{"formula": "zircon-type LuVO4", "sg": "No. 141", "xc": "DFT (r2SCAN)", "vibrational entropy (50 K) [J/(mol K)]": 8.4, "vibrational entropy (100 K) [J/(mol K)]": 31.8, "vibrational entropy (200 K) [J/(mol K)]": 81.0, "vibrational entropy (298 K) [J/(mol K)]": 121.8, "vibrational entropy (600 K) [J/(mol K)]": 208.8, "vibrational entropy (1000 K) [J/(mol K)]": 280.8}
{"formula": "YbMgNiH4", "sg": "No. 198", "xc": "DFT (r2SCAN)", "vibrational entropy (50 K) [J/(mol K)]": 20.3, "vibrational entropy (100 K) [J/(mol K)]": 46.2, "vibrational entropy (200 K) [J/(mol K)]": 89.6, "vibrational entropy (298 K) [J/(mol K)]": 123.9, "vibrational entropy (600 K) [J/(mol K)]": 206.5, "vibrational entropy (1000 K) [J/(mol K)]": 282.1}
{"formula": "BaPtH4", "sg": "No. 71", "xc": "DFT (r2SCAN)", "vibrational entropy (50 K) [J/(mol K)]": 23.4, "vibrational entropy (100 K) [J/(mol K)]": 52.2, "vibrational entropy (200 K) [J/(mol K)]": 89.4, "vibrational entropy (298 K) [J/(mol K)]": 117.0, "vibrational entropy (600 K) [J/(mol K)]": 181.8, "vibrational entropy (1000 K) [J/(mol K)]": 243.0}
{"formula": "Ba6Zn6ZrS14", "sg": "No. 140", "xc": "r2SCAN+rVV10", "vibrational entropy (50 K) [J/(mol K)]": 122, "vibrational entropy (100 K) [J/(mol K)]": 343, "vibrational entropy (200 K) [J/(mol K)]": 691, "vibrational entropy (298 K) [J/(mol K)]": 934, "vibrational entropy (600 K) [J/(mol K)]": 1385, "vibrational entropy (1000 K) [J/(mol K)]": 1725}
{"formula": "LaCoSi", "sg": "No. 129", "xc": "r2SCAN+rVV10", "vibrational entropy (50 K) [J/(mol K)]": 7.8, "vibrational entropy (100 K) [J/(mol K)]": 27.3, "vibrational entropy (200 K) [J/(mol K)]": 63.0, "vibrational entropy (298 K) [J/(mol K)]": 88.8, "vibrational entropy (600 K) [J/(mol K)]": 138.3, "vibrational entropy (1000 K) [J/(mol K)]": 176.1}
{"formula": "HfAl4C4", "sg": "No. 164", "xc": "DFT (r2SCAN)", "vibrational entropy (50 K) [J/(mol K)]": 4.5, "vibrational entropy (100 K) [J/(mol K)]": 23.4, "vibrational entropy (200 K) [J/(mol K)]": 76.5, "vibrational entropy (298 K) [J/(mol K)]": 128.7, "vibrational entropy (600 K) [J/(mol K)]": 254.7, "vibrational entropy (1000 K) [J/(mol K)]": 361.8}
{"formula": "WOF3", "sg": "P212121", "xc": "r2SCAN+U", "vibrational entropy (50 K) [J/(mol K)]": 11.0, "vibrational entropy (100 K) [J/(mol K)]": 34.0, "vibrational entropy (200 K) [J/(mol K)]": 79.0, "vibrational entropy (298 K) [J/(mol K)]": 115.5, "vibrational entropy (600 K) [J/(mol K)]": 191.5, "vibrational entropy (1000 K) [J/(mol K)]": 252.0}
{"formula": "KLaSiS4", "sg": "P21", "xc": "r2SCAN+rVV10", "vibrational entropy (50 K) [J/(mol K)]": 27.3, "vibrational entropy (100 K) [J/(mol K)]": 77.7, "vibrational entropy (200 K) [J/(mol K)]": 159.6, "vibrational entropy (298 K) [J/(mol K)]": 217.7, "vibrational entropy (600 K) [J/(mol K)]": 331.8, "vibrational entropy (1000 K) [J/(mol K)]": 419.3}
{"formula": "WTe2", "sg": "No. 31", "experimental value": "standard entropy 132.7 J/(mol K) (298.15 K, adiabatic calorimetry)", "xc": "r2SCAN+rVV10", "vibrational entropy (50 K) [J/(mol K)]": 14.1, "vibrational entropy (100 K) [J/(mol K)]": 42.6, "vibrational entropy (200 K) [J/(mol K)]": 85.5, "vibrational entropy (298 K) [J/(mol K)]": 113.7, "vibrational entropy (600 K) [J/(mol K)]": 165.0, "vibrational entropy (1000 K) [J/(mol K)]": 202.8}
{"formula": "Cu2CoF6", "sg": "Cc", "xc": "r2SCAN+U", "vibrational entropy (50 K) [J/(mol K)]": 19.8, "vibrational entropy (100 K) [J/(mol K)]": 66.6, "vibrational entropy (200 K) [J/(mol K)]": 157.5, "vibrational entropy (298 K) [J/(mol K)]": 228.6, "vibrational entropy (600 K) [J/(mol K)]": 372.6, "vibrational entropy (1000 K) [J/(mol K)]": 484.2}
{"formula": "Li4SrP2", "sg": "No. 166", "xc": "DFT (r2SCAN)", "vibrational entropy (50 K) [J/(mol K)]": 9.8, "vibrational entropy (100 K) [J/(mol K)]": 39.9, "vibrational entropy (200 K) [J/(mol K)]": 107.8, "vibrational entropy (298 K) [J/(mol K)]": 163.1, "vibrational entropy (600 K) [J/(mol K)]": 275.1, "vibrational entropy (1000 K) [J/(mol K)]": 361.9}
{"formula": "CaPdIn", "sg": "No. 62", "xc": "DFT (r2SCAN)", "vibrational entropy (50 K) [J/(mol K)]": 16.8, "vibrational entropy (100 K) [J/(mol K)]": 48.6, "vibrational entropy (200 K) [J/(mol K)]": 93.6, "vibrational entropy (298 K) [J/(mol K)]": 122.1, "vibrational entropy (600 K) [J/(mol K)]": 173.7, "vibrational entropy (1000 K) [J/(mol K)]": 211.8}
{"formula": "Nd3FeGaS7", "sg": "P63", "xc": "DFT (r2SCAN)", "vibrational entropy (50 K) [J/(mol K)]": 42, "vibrational entropy (100 K) [J/(mol K)]": 127, "vibrational entropy (200 K) [J/(mol K)]": 276, "vibrational entropy (298 K) [J/(mol K)]": 382, "vibrational entropy (600 K) [J/(mol K)]": 582, "vibrational entropy (1000 K) [J/(mol K)]": 732}
{"formula": "SnB4O7", "sg": "No. 31", "xc": "DFT (r2SCAN)", "vibrational entropy (50 K) [J/(mol K)]": 8, "vibrational entropy (100 K) [J/(mol K)]": 28, "vibrational entropy (200 K) [J/(mol K)]": 77, "vibrational entropy (298 K) [J/(mol K)]": 128, "vibrational entropy (600 K) [J/(mol K)]": 269, "vibrational entropy (1000 K) [J/(mol K)]": 402}
{"formula": "K2Cu(CO3)2", "sg": "Fdd2", "xc": "DFT (r2SCAN)", "vibrational entropy (50 K) [J/(mol K)]": 26, "vibrational entropy (100 K) [J/(mol K)]": 80, "vibrational entropy (200 K) [J/(mol K)]": 172, "vibrational entropy (298 K) [J/(mol K)]": 239, "vibrational entropy (600 K) [J/(mol K)]": 385, "vibrational entropy (1000 K) [J/(mol K)]": 510}
{"formula": "HoP5", "sg": "No. 11", "xc": "DFT (r2SCAN)", "vibrational entropy (50 K) [J/(mol K)]": 12.0, "vibrational entropy (100 K) [J/(mol K)]": 42.0, "vibrational entropy (200 K) [J/(mol K)]": 101.4, "vibrational entropy (298 K) [J/(mol K)]": 148.2, "vibrational entropy (600 K) [J/(mol K)]": 244.2, "vibrational entropy (1000 K) [J/(mol K)]": 318.0}
{"formula": "Ba2PtH6", "sg": "No. 64", "xc": "DFT (r2SCAN)", "vibrational entropy (50 K) [J/(mol K)]": 34.2, "vibrational entropy (100 K) [J/(mol K)]": 76.5, "vibrational entropy (200 K) [J/(mol K)]": 130.5, "vibrational entropy (298 K) [J/(mol K)]": 172.8, "vibrational entropy (600 K) [J/(mol K)]": 276.3, "vibrational entropy (1000 K) [J/(mol K)]": 371.7}
{"formula": "NpBr3", "sg": "No. 176", "xc": "r2SCAN+rVV10", "vibrational entropy (50 K) [J/(mol K)]": 28.8, "vibrational entropy (100 K) [J/(mol K)]": 75.2, "vibrational entropy (200 K) [J/(mol K)]": 137.2, "vibrational entropy (298 K) [J/(mol K)]": 175.6, "vibrational entropy (600 K) [J/(mol K)]": 244.4, "vibrational entropy (1000 K) [J/(mol K)]": 295.2}
{"formula": "CoRh2O4", "sg": "No. 227", "xc": "r2SCAN+U", "vibrational entropy (50 K) [J/(mol K)]": 4.9, "vibrational entropy (100 K) [J/(mol K)]": 22.4, "vibrational entropy (200 K) [J/(mol K)]": 69.3, "vibrational entropy (298 K) [J/(mol K)]": 114.8, "vibrational entropy (600 K) [J/(mol K)]": 217.7, "vibrational entropy (1000 K) [J/(mol K)]": 302.4}
{"formula": "Zn2BeO3", "sg": "Imm2", "xc": "DFT (r2SCAN)", "vibrational entropy (50 K) [J/(mol K)]": 6.0, "vibrational entropy (100 K) [J/(mol K)]": 24.0, "vibrational entropy (200 K) [J/(mol K)]": 64.2, "vibrational entropy (298 K) [J/(mol K)]": 101.4, "vibrational entropy (600 K) [J/(mol K)]": 187.8, "vibrational entropy (1000 K) [J/(mol K)]": 259.8}
{"formula": "Cu4(NH3)(CN2)2", "sg": "No. 186", "xc": "DFT (r2SCAN)", "vibrational entropy (50 K) [J/(mol K)]": 36, "vibrational entropy (100 K) [J/(mol K)]": 99, "vibrational entropy (200 K) [J/(mol K)]": 204, "vibrational entropy (298 K) [J/(mol K)]": 284, "vibrational entropy (600 K) [J/(mol K)]": 456, "vibrational entropy (1000 K) [J/(mol K)]": 602}
{"formula": "Na2BeGeO4", "sg": "No. 14", "xc": "DFT (r2SCAN)", "vibrational entropy (50 K) [J/(mol K)]": 6.4, "vibrational entropy (100 K) [J/(mol K)]": 32.8, "vibrational entropy (200 K) [J/(mol K)]": 92.0, "vibrational entropy (298 K) [J/(mol K)]": 143.2, "vibrational entropy (600 K) [J/(mol K)]": 258.4, "vibrational entropy (1000 K) [J/(mol K)]": 353.6}
{"formula": "TmCuS2", "sg": "Pnma", "xc": "DFT (r2SCAN)", "vibrational entropy (50 K) [J/(mol K)]": 18.0, "vibrational entropy (100 K) [J/(mol K)]": 49.6, "vibrational entropy (200 K) [J/(mol K)]": 100.8, "vibrational entropy (298 K) [J/(mol K)]": 136.4, "vibrational entropy (600 K) [J/(mol K)]": 203.2, "vibrational entropy (1000 K) [J/(mol K)]": 253.6}
{"formula": "cubic ZnTe", "experimental value": "standard entropy 18.68 cal/(mol K) (zincblende, 298 K)", "xc": "r2SCAN+rVV10", "vibrational entropy (50 K) [J/(mol K)]": 13.2, "vibrational entropy (100 K) [J/(mol K)]": 33.2, "vibrational entropy (200 K) [J/(mol K)]": 62.4, "vibrational entropy (298 K) [J/(mol K)]": 81.2, "vibrational entropy (600 K) [J/(mol K)]": 115.4, "vibrational entropy (1000 K) [J/(mol K)]": 140.8}